Task: estimate the r2SCAN result for tetragonal ZrSnSe2S2 (P-4) (P = 6 GPa).
Answer: volume 25.0 Å³ per atom

Task: estimate the r2SCAN result for orthorhombic SrLu2Se4 (Pnma).
Answer: volume 26.7 Å³ per atom

Task: estimate the LDA result for tetragonal Mn2NiSi (I4/mmm).
Answer: volume 10.5 Å³ per atom

Task: estimate the r2SCAN result for Ca2Si2AsP3 (C2).
Answer: volume 22.3 Å³ per atom

Q: What does r2SCAN give for Mn3Al5 (Cmmm)?
A: The volume is 14.2 Å³ per atom.

Q: What does PBEsol give for Sc3GaN4 (P-43m)?
A: The volume is 13.5 Å³ per atom.

Task: estimate the r2SCAN result for monoclinic BaGd2Si3O10 (P2_1/m).
Answer: volume 13.9 Å³ per atom
Experiment gives BaGd2Si3O10 (P21/m) a volume of 13.84 Å³/atom (diffraction).

Task: estimate the r2SCAN+D3(BJ) result for triclinic KSnS3 (P-1).
Answer: volume 26.3 Å³ per atom

Q: What does LDA give for tetragonal cobalt distannide (I4/mcm)?
A: The volume is 17.3 Å³ per atom.
In experiments on CoSn2 (I4/mcm), the volume is 18.42 Å³/atom (diffraction).

Task: estimate the r2SCAN result for trigonal Pb2(BO3)Br (P321).
Answer: volume 20.9 Å³ per atom

Task: estimate the MACE-MPA-0 (machine-learned potential) result for NbMoPtNi (Pmmm).
Answer: volume 14.9 Å³ per atom

Task: estimate the r2SCAN result for tetragonal MoFe4Ir15 (P4/mmm).
Answer: volume 13.9 Å³ per atom

Task: estimate the MACE-MPA-0 (machine-learned potential) result for cubic TaNbMoNi (F-43m).
Answer: volume 15.7 Å³ per atom

Q: What does PET-MAD-S 1.6 (machine-learned potential) give for In4N3P (Cc)?
A: The volume is 17.7 Å³ per atom.

Q: What does HSE06 give for tetragonal Ag6CdGa (P4/mmm)?
A: The volume is 17.8 Å³ per atom.

Q: What does PBEsol give for tetragonal Sc4WMn5 (P4/mmm) (AFM, alternating (100) planes)?
A: The volume is 15.0 Å³ per atom.